Computed values

| crystal | symmetry | case | functional | remark | calculated band-gap energy [eV] | expt. |
|---|---|---|---|---|---|---|
| CaMg2CdO4 | Cmmm | -3% biaxial strain in the (001) plane | r²SCAN+D3(BJ)-ATM | - | 3.1 | - |
| trigonal CaCrTeO6 | P-31c, #163 | - | HSE06 | - | 2.8 | - |
| orthorhombic Ca3Pd2Sn2 | Pbcm, #57 | - | r²SCANh | - | 0.0 | - |
| tetragonal AlPSe4 | P-42c, #112 | - | GW (G0W0@r²SCAN) | - | 3.0 | - |
| monoclinic AgUVO6 | P2_1/c, #14 | - | HSE06 | - | 3.4 | - |
| KZn4(BO3)3 | P2/c | on the r2SCAN structure | G0W0@r²SCAN | - | 5.9 | - |
| monoclinic AlNbCl8 | C2/m, #12 | - | HSE06 | - | 3.3 | - |
| cubic Xe | Im-3m, #229 | at 1.5 GPa | HSE06+D3 | - | 7.5 | Xe (solid, Fm-3m) at ambient pressure: band gap 9.3 eV (55 K) |
| beta-NaVO3 | Pnma, #62 | - | HSE06 | - | 4.7 | NaVO3 (C2/c): band gap 3.1 eV (powder, 295 K, diffuse reflectance) |
| monoclinic Li4PbGeO6 | C2, #5 | - | HSE06 | - | 3.8 | - |
| rhombohedral RbSH | R3m, #160 | - | HSE06 | - | 4.3 | - |
| Zr3Ti3CoSe2 | P-62m | - | WC | - | 0.0 | - |
| triclinic C2H8Br3CuNO | P-1, #2 | - | r²SCAN+rVV10 | - | 0.9 | - |
| monoclinic HfZr5Pd6 | C2/m, #12 | - | r2SCAN | - | 0.0 | - |
| Cs2NaVS4 | P21/m | - | r²SCAN+rVV10 | - | 1.9 | - |
| rhombohedral Mn3GeO6 | R3, #146 | - | HSE06 | - | 2.1 | - |
| monoclinic Cu4BeZnGe2Se6Te2 | Pm, #6 | -0.8% biaxial strain in the (001) plane | HSE06 | - | 0.5 | - |
| TiO2(B) | C2/m | - | r2SCAN | - | 3.2 | band gap 3.0 eV (TiO2 (B), n-type) |
| tetragonal WPt4 | I4/m, #87 | - | LDA | - | 0.0 | - |
| orthorhombic NaV2O4 | Pmmn, #59 | - | HSE06 | - | 1.5 | - |
| monoclinic In2SnBr2Cl2 | C2/m, #12 | - | HSE06 | - | 2.1 | - |
| orthorhombic HgZnNi2F8 | Cmmm, #65 | - | HSE06 | - | 4.2 | - |
| orthorhombic C3H3BrO2 | Cmc2_1, #36 | at 1 GPa | PBEsol+D4 | - | 2.8 | - |
| Cs2Y2CaMgSe6 | Amm2 | - | r²SCAN0 | - | 4.2 | - |
| monoclinic BiSb3S6 | P2_1/m, #11 | - | HSE06 | - | 1.4 | - |
| monoclinic BiSc2AlTe5 | Pm, #6 | - | r²SCAN+rVV10 | without spin-orbit coupling | 0.2 | - |
| orthorhombic MgBeZnTe3 | Imm2, #44 | - | r2SCAN | - | 2.5 | - |
| Ca8Zn4Ge5Si3O28 | P1 | - | HSE06 | - | 5.3 | - |
| tetragonal InGa2AlP4 | I-4, #82 | - | PBEsol | - | 1.5 | - |
| tetragonal Si5C | I-4m2, #119 | on the lattice of Ge5C | optB88-vdW | - | 0.0 | - |
| RbTlSiSe2S | C2/m | - | r²SCAN+rVV10 | - | 2.4 | - |
| hexagonal BaCu2Si | P6_3/mmc, #194 | - | HSE06 | - | 0.0 | - |